Compound & Symmetry & System & measured & Method & Result \\
\hline
Zr5Ru6Zn & Immm & - & - & DFT-r2SCAN & energy above hull 0.0 meV/atom; cohesive energy 6.27 eV/atom; states at Fermi level 0.36 per eV per atom; unenhanced Sommerfeld coefficient 10.2 mJ/(mol K²); density 9.38 g/cm³ \\
AsCoHfZr & P2$_{1}$/m & (001) surface, 14.0 Å film & - & PBEsol+DMFT & electronic heat capacity coefficient γ 10.168 mJ/(mol K²) \\
W & Im-3m & - & volume 15.85 Å³/atom (diffraction), density 19.3 g/cm³ (bcc, wire), bulk modulus 312 GPa, heat capacity 23.9 J/(mol K) (298 K) & DFT-r2SCAN & volume at 300 K 15.98 Å³/atom; density at 300 K 19.11 g/cm³; static bulk modulus 320 GPa; bulk modulus at 0 K 318 GPa; bulk modulus at 300 K 315 GPa; heat capacity at constant pressure at 300 K 24.1 J/(mol K) \\
Ir4Co & I4/m & - & - & PBEsol+DMFT & electronic heat capacity coefficient γ 20.935 mJ/(mol K²) \\
AlNiV$_{3}$ & P2$_{1}$/m & - & - & DFT-r2SCAN & energy above hull 54 meV/atom; cohesive energy 4.71 eV/atom; states at Fermi level 0.49 per eV per atom; unenhanced Sommerfeld coefficient 5.75 mJ/(mol K²); density 6.08 g/cm³ \\
Ge$_{3}$Sc & Cmcm & - & - & r2SCAN, quasi-harmonic to first order, at constant pressure, with the electrons' part, if any & heat capacity at constant pressure at 300 K by r2SCAN 97.6 J/(mol K) \\
Au$_{3}$Ca$_{2}$In$_{5}$ & Cmc2$_{1}$ & - & - & DFT-r2SCAN & energy above hull 0.0 meV/atom; cohesive energy 3.23 eV/atom; states at Fermi level 0.40 per eV per atom; unenhanced Sommerfeld coefficient 9.4 mJ/(mol K²); density 8.90 g/cm³; formation energy with spin-orbit coupling -0.599 eV/atom \\
Si$_{2}$Tc$_{2}$Th & I4/mmm & - & - & DFT-r2SCAN & energy above hull 0.0 meV/atom; cohesive energy 6.25 eV/atom; states at Fermi level 0.89 per eV per atom; unenhanced Sommerfeld coefficient 10.50 mJ/(mol K²); density 9.04 g/cm³; formation energy with spin-orbit coupling -0.703 eV/atom \\
FeO$_{4}$Ru & P2$_{1}$/c & - & - & r2SCAN+U & vibrational entropy (50 K) 3.6 J/(mol K); vibrational entropy (100 K) 19.2 J/(mol K); vibrational entropy (200 K) 61.2 J/(mol K); vibrational entropy (298 K) 100.8 J/(mol K); vibrational entropy (600 K) 189.6 J/(mol K); vibrational entropy (1000 K) 262.2 J/(mol K) \\
AmN$_{3}$P & C222$_{1}$ & - & - & DFT-r2SCAN & energy above hull 59 meV/atom; cohesive energy 4.83 eV/atom; states at Fermi level 0.11 per eV per atom; unenhanced Sommerfeld coefficient 1.35 mJ/(mol K²); density 7.95 g/cm³; formation energy with spin-orbit coupling -0.876 eV/atom \\
CoRu2Ni & P4/mmm & - & - & PBEsol+DMFT & electronic heat capacity coefficient γ 21.444 mJ/(mol K²) \\
La4Au3Ge & Pmm2 & - & - & DFT-r2SCAN & energy above hull 32 meV/atom; cohesive energy 4.62 eV/atom; states at Fermi level 0.77 per eV per atom; unenhanced Sommerfeld coefficient 14.40 mJ/(mol K²); density 9.09 g/cm³; formation energy with spin-orbit coupling -0.913 eV/atom \\
Hf$_{2}$N$_{4}$NiY & Cmcm & - & - & DFT-r2SCAN & energy above hull 54 meV/atom; cohesive energy 6.63 eV/atom; states at Fermi level 0.22 per eV per atom; unenhanced Sommerfeld coefficient 4.08 mJ/(mol K²); density 9.83 g/cm³; formation energy with spin-orbit coupling -1.542 eV/atom \\
AsNb$_{2}$Ni & P2$_{1}$/m & (010) surface, 5.4 Å film & - & PBEsol+DMFT & electronic heat capacity coefficient γ 9.144 mJ/(mol K²) \\
Co$_{5}$Ga$_{2}$Mn & I4/mmm & - & - & DFT-r2SCAN & energy above hull 28 meV/atom; cohesive energy 4.21 eV/atom; states at Fermi level 0.27 per eV per atom; unenhanced Sommerfeld coefficient 5.04 mJ/(mol K²); density 8.74 g/cm³ \\
P$_{2}$Pd$_{8}$Si & C2/m & - & - & DFT-r2SCAN & energy above hull 42 meV/atom; cohesive energy 4.54 eV/atom; states at Fermi level 0.35 per eV per atom; unenhanced Sommerfeld coefficient 9.1 mJ/(mol K²); density 9.88 g/cm³ \\